Calculated properties

AgWCl6 (space group P-1) by r2SCAN+U+rVV10 shifted to the HSE06 gap → zero-frequency electronic refractive index 2.47, high-frequency dielectric constant 6.10, refractive index at a wavelength of 589 nm 2.50, birefringence Δn at long wavelengths 0.155, Δn(589 nm) 0.359, direct optical absorption onset E_onset at 1 μm⁻¹ 1.07 eV
SrCu2O2 (space group I4_1/amd, #141) by r2SCAN0 → calculated band gap Eg 4.1 eV [experiment: band gap 3.3 eV (tetragonal, direct)]
ordered Ga0.75Al0.25P (space group P-43m, #215), P_Al by DD-RSH-CAM → 0–0 transition energy for hole capture starting from charge state +1 1.36 eV, Franck–Condon relaxation energy on hole trapping by the +1 charge state 0.30 eV, mean phonon energy of the q → q + 1 hole-capture transition with q = +1 38 meV, lower bound on the Huang–Rhys factor S for hole capture in charge state +1 7.9, classical activation energy for non-radiative capture of a hole by the defect with charge +1 0.95 eV, PL band maximum ħω_max for radiative capture of a VBM hole in charge state +1 1.06 eV
SrAg2Zn (space group R-3m) by WC → calculated band gap Eg 0.0 eV
witherite (BaCO3) (space group Pnma) by GGA-PBEsol → cell parameter a 6.363 angstrom, lattice parameter b 5.286 angstrom, length of lattice vector c 8.865 angstrom [experiment: a = 6.434, b = 5.315, c = 8.904 Å (diffraction, on the paper's own axes)]
C18H10Br2N2O4 (space group P2_1/c, #14) by PET-MAD-S 1.6+D3(BJ) (machine-learned potential) → mean atomic volume 11 A^3/atom [experiment: volume 11.87 Å³/atom (293 K, diffraction)]
RuPS (space group P21/c) by r²SCAN → Vzz at the S nucleus -6.27 ×10²¹ V/m², asymmetry parameter of the electric field gradient at S 0.54, absolute value of eQV_zz/h at the sulfur nucleus 10.5 MHz, frequency of the uppermost S NQR line 5.51 MHz
Pd3PtCu3 (space group R-3, #148) by r²SCAN → absolute value of eQV_zz/h at the copper nucleus 7.96 MHz, frequency of the uppermost Cu NQR line 4.10 MHz
CaMgAgGaSe4 (space group I-4, #82) by PET-OMat-S (machine-learned potential) → polycrystalline transverse sound velocity 1.615 km s⁻¹, Debye temperature (elastic) 178.1 K
potassium trifluorostannate(II) (space group P-1, #2), Sn-119 Mossbauer data by r²SCAN → mean isomer shift δ with respect to CaSnO3 or SnO2 3.01 mm/s
Ba2SbH (space group R-3m), against: InP by G0W0@r2SCAN → calculated Eg^G₀W₀ 2.16 eV
CrPSeS3 (space group C2/m, #12) by r2SCAN+rVV10 → Vzz at the Cr nucleus -3.06 ×10²¹ V/m², asymmetry parameter of the electric field gradient at Cr 0.13, absolute value of eQV_zz/h at the chromium nucleus 11.1 MHz, frequency of the uppermost Cr NQR line 5.57 MHz, Vzz at the P nucleus 2.41 ×10²¹ V/m², asymmetry parameter of the electric field gradient at P 0.96
Na2ZnBr4 (space group Pnma) by HSE → formation energy -1.5 eV/atom
Mg0.9Zn0.1WO4 (space group P2/c, #13), random substitutional alloy by r²SCAN → mean atomic volume 11 A^3/atom
ordered BaHf0.25Ti0.75O3 (space group I4mm, #107), conduction electrons by r2SCAN + SOC → absolute Seebeck coefficient S(T = 300 K) at doping level N = 1e+18 cm⁻³ -522 μV K⁻¹, absolute Seebeck coefficient S(T = 300 K) at doping level N = 1e+19 cm⁻³ -326 μV K⁻¹, absolute Seebeck coefficient S(T = 300 K) at doping level N = 1e+20 cm⁻³ -150 μV K⁻¹, absolute Seebeck coefficient S(T = 300 K) at doping level N = 1e+21 cm⁻³ -55 μV K⁻¹
MoMn3N (space group Pm-3m, #221) by r²SCAN → n(Mo 4d) per atom summed over filled states 5.5, Mo 4d-band center vs. EF (occupied states) -1.86 eV, n(Mn 3d) per atom summed over filled states 5.6, Mn 3d-band center vs. EF (occupied states) -2.59 eV, n(N 2p) per atom summed over filled states 4.3, N 2p-band center vs. EF (occupied states) -6.19 eV